Calculated properties

Task: estimate the PET-OMAD-S (machine-learned potential) result for L12 Au3Pd.
Answer: bulk modulus B 172 GPa

Task: estimate the r2SCAN result for NbN (P-62m).
Answer: bulk modulus B 300 GPa
When NbN (hexagonal epsilon-NbN, P63/mmc) is measured, the bulk modulus is 360 GPa (powder, synchrotron XRD in diamond-anvil cell).

Q: What does PBEsol give for SrGaSiH (P3m1)?
A: The bulk modulus B is 56 GPa.

Q: What does r2SCAN give for MgTa2S4 (Pnnm)?
A: The bulk modulus B is 99 GPa.

Task: estimate the r2SCAN result for ZnAuLaGe (Cmcm).
Answer: bulk modulus B 87 GPa

Q: What does PBEsol give for SiC7 (P-43m)?
A: The bulk modulus B is 349 GPa.

Q: What does PBEsol give for rocksalt LaP (Fm-3m)?
A: The bulk modulus B is 78 GPa.
As measured, it has a bulk modulus of 67 GPa.

Task: estimate the PBEsol result for B3 AlP (-1.5% biaxial strain in the (001) plane).
Answer: bulk modulus B 92 GPa
Experimentally, unstrained AlP (F-43m) has a bulk modulus of 95 GPa.

Q: What does r2SCAN+rVV10 give for Cr2PbTl2O8 (R-3m)?
A: The bulk modulus B is 49 GPa.

Task: estimate the PBEsol result for half-Heusler BiCuMg (F-43m).
Answer: bulk modulus B 65 GPa

Task: estimate the Stillinger-Weber (force field) result for hexagonal ZnS.
Answer: bulk modulus B 80 GPa
In the lab, it shows a bulk modulus of 76 GPa (single crystal).

Q: What does PET-OMAD-S (machine-learned potential) give for In4P3Bi (I-42m)?
A: The bulk modulus B is 53 GPa.

Task: estimate the PBEsol result for antifluorite Rb2S (Fm-3m).
Answer: bulk modulus B 18 GPa

Task: estimate the r2SCAN result for Re3V2B3 (I4cm).
Answer: bulk modulus B 338 GPa

Q: What does PBEsol give for Hf4CN3 (Pm-3m)?
A: The bulk modulus B is 283 GPa.

Task: estimate the PBEsol result for B3 BeS.
Answer: bulk modulus B 97 GPa
Experimentally, it has a bulk modulus of 105 GPa.